Simulation summary

We ran HSE06 on omega-Nb (space group P6/mmm) (-1.5% uniaxial strain along [1-100]) and found that its calculated band gap is 0.00 eV. As measured, unstrained Nb (Im-3m) has a band gap of 0 eV (a metal, no gap).

When CrRu3 (space group Imm2) is calculated with r2SCAN, the density of states within about 0.2 eV of the Fermi level is 0.969 states/eV per atom and the mean Fermi velocity is 4.158 10⁵ m/s.

We ran PBEsol on triclinic RbGaGeBrCl5 (space group P1, No. 1) and found that its density is 2.950 g/cm³, its mean distance to the nearest neighbour is 2.502 Å, its lattice constant a is 6.492 Å, its lattice constant b is 6.703 Å, its lattice constant c is 7.156 Å and its mean distance from Br to its 2 nearest neighbours is 2.661 Å.

When orthorhombic KBi2CuS4 (space group Cmc21, No. 36) is calculated with r2SCAN, the elastic constant (C44) is 16.8 GPa, the elastic constant (C55) is 17.3 GPa and the elastic constant (C66) is 26.4 GPa.

We ran r2SCAN with HSE06 band edges on Al on Sn's site in Cu2CdSnS4 (space group Pmn21) (in the growth that favours it most) and found that its formation energy with Fermi level at valence band top (charge 0) is 0.87 eV and its formation energy with Fermi level at valence band top (charge -1) is 0.95 eV.

When monoclinic CaLaCoFeO6 (space group Pc, No. 7) is calculated with r2SCAN+U, the formation energy is -2.40 eV/atom.

When BaRuP (space group P4/nmm) is calculated with r2SCAN, the volume is 27.4 Å³/atom.

We ran MACE-MPA-0+D3(BJ) (machine-learned potential) on Pb substituting for V in VN (space group I41md) (1 in 18) and found that its substitution energy is 5.76 eV.

When amorphous HfZrAlON (19.7 at.% Hf, 11.3 at.% Zr, 4.2 at.% Al, 57.6 at.% O and 7.1 at.% N) is calculated with r2SCAN+rVV10 (remark: a learned potential made the glass), the mean Born charge (Al) is 3.02 e, the mean Born charge (Hf) is 4.95 e, the mean Born charge (N) is -3.07 e, the mean Born charge (O) is -2.51 e and the mean Born charge (Zr) is 5.02 e.

When TaPt2SSe5 (space group P3m1) (at 3 GPa) is calculated with rVV10, the volume is 20.9 Å³/atom.

When trigonal SbSCl (space group P3m1, No. 156) is calculated with rev-vdW-DF2, the formation energy is -0.63 eV/atom.

We ran LDA on cubic PtGe (space group P213, No. 198) and found that its volume is 15.7 Å³/atom. In the lab, PtGe (Pnma) shows a volume of 16.08 Å³/atom (diffraction).